ZrTiO4 in P2/c, at 600 K
functional: r2SCAN
a-axis phonon thermal conductivity κph: 3.9 W/m·K
b-axis lattice thermal conductivity: 2.8 W/m·K
lattice thermal conductivity κl in the c direction: 4.2 W/m·K

CdInGaTeSe3 in P1
functional: r²SCAN+rVV10
occupied Ga 4s band center relative to the valence band maximum: -6.92 eV
4p orbital population per Ga atom (occupied states): 1.8
5s orbital population per Te atom (occupied states): 1.7
occupied Te 5s band center relative to the valence band maximum: -10.38 eV
5p orbital population per Te atom (occupied states): 4.4
occupied Te 5p band center relative to the valence band maximum: -1.75 eV

WOTe7Cl5 in Pcca
functional: r²SCAN+rVV10
5p orbital population per Te atom (occupied states): 3.7
occupied Te 5p band center relative to the valence band maximum: -3.04 eV
3p orbital population per Cl atom (occupied states): 5.4
occupied Cl 3p band center relative to the valence band maximum: -3.28 eV

Rh5Cu2GaB2 in P4/mbm
functional: r2SCAN
interband part of Im ε(ω) at a photon energy of 0.5 eV: 85
interband part of Im ε(ω) at a photon energy of 0.75 eV: 58
interband part of Im ε(ω) at a photon energy of 1 eV: 31
interband part of Im ε(ω) at a photon energy of 1.25 eV: 19
interband part of Im ε(ω) at a photon energy of 1.5 eV: 17
interband part of Im ε(ω) at a photon energy of 2 eV: 16

1T-titanium ditelluride
functional: r²SCAN+rVV10
calculated E_gap with SO coupling: 0.00 eV
observed: band gap 0 eV (metallic, no gap)

RhPd3Sb2 in Ibam
functional: r2SCAN
average Bader volume of Rh: 15.9 Å³
average Bader volume of Pd: 17.6 Å³
average Bader volume of Sb: 18.9 Å³

Sr3Sc2O6 in I4/mmm, interstitial Sr
functional: HSE06
remark: further charges may be stable
transition level ε(2+/+) measured from the VBM: 3.70 eV
transition level ε(2+/+) measured down from the CBM: 0.35 eV

ScCoGa3 in Pm-3m
functional: r2SCAN
ε′(633 nm): 6.4
imaginary part of the dielectric constant at a wavelength of 633 nm: 21

alpha-sodium aluminate in R-3m
functional: r2SCAN
r2SCAN electronic dielectric constant: 2.79

Ag16PbMg7Ge8Se32 in P1
functional: HSEsol
formation enthalpy: -0.52 eV per atom

Li3BiO4 in I-43m
functional: r2SCAN
G_VRH: 49.54 GPa
polycrystalline Young's modulus (Hill): 125.6 GPa
single-crystal elastic constant C11: 129.6 GPa
single-crystal elastic constant C12: 70.29 GPa
single-crystal elastic constant C44: 69.86 GPa

NiAuBi4 in C2/c
functional: r²SCAN+rVV10
L*: 83
a*: 1
b* value: -1
chroma C*: 1

ordered Hg0.5Zn0.5S in R3m
functional: r²SCAN shifted to the HSE06 gap
calculated absorption onset energy minus bandgap: 0.04 eV
energy at which direct absorption first reaches 10 per micrometre: 2.79 eV
direct absorption coefficient at 589 nm: 5.9 per μm
limiting efficiency of a 0.5-micrometre-thick solar cell based on the direct absorption spectrum: 31.2 %

V3Ge0.75Ga0.25 in Pm-3n, random-alloy phase
functional: r2SCAN
⟨dNN(V–Ge)⟩: 2.66 Å
⟨dNN(V–Ga)⟩: 2.67 Å

Ni2Pd3Zn in Cmmm
functional: r2SCAN
magnetic moment: 0.38 μB per atom

(001)-oriented CuIn2PS2 surface in I-4m2
functional: r²SCAN+rVV10
VBM depth below vacuum: 5.26 eV

Mg2ZnO3 in P4/nmm
functional: r2SCAN
unit cell dimension a: 2.987 Å
lattice parameter c: 12.69 Å
crystal density: 4.754 g/cm^3
average nearest-neighbor distance ⟨dNN⟩: 2.097 Å

(11-20)-oriented KZnP surface in P63/mmc, d_slab = 10.1 Å
functional: PBEsol
surface electron affinity χ: 2.69 eV

Cd3In2S6 in R3
functional: r²SCAN+rVV10
bulk modulus B0: 37 GPa

C2H12B2N2 in P21/c, under 4 GPa pressure
functional: HSE06+BSE
binding energy Eb of the lowest-energy direct exciton: 1.184 eV
lowest dipole-allowed exciton energy: 6.840 eV
refractive index at 589 nm including excitonic effects: 1.835

Tl2PtBrCl5 in I4mm
functional: r²SCAN+rVV10
electron mass m* in the basal (ab) plane: 0.67 m_0
electron effective mass along the c axis: 0.51 m_0

silicon, substitutional C next to substitutional Sn
functional: r2SCAN
binding energy of the complex (> 0 is attractive) for C_Si× + Sn_Si× → (C_Si-Sn_Si)×: 0.33 eV

pyrochlore lanthanum dititanate in Fd-3m
functional: r2SCAN
cell volume per atom: 12.9 Å³ per atom
observed: La2Ti2O7 (P21): volume 12.65 Å³/atom (diffraction)

(001)-oriented SrAg2SiSe4 surface in I222, outermost layer Ag, subsurface 2 Se
functional: r²SCAN+rVV10
surface energy: 0.50 J m-2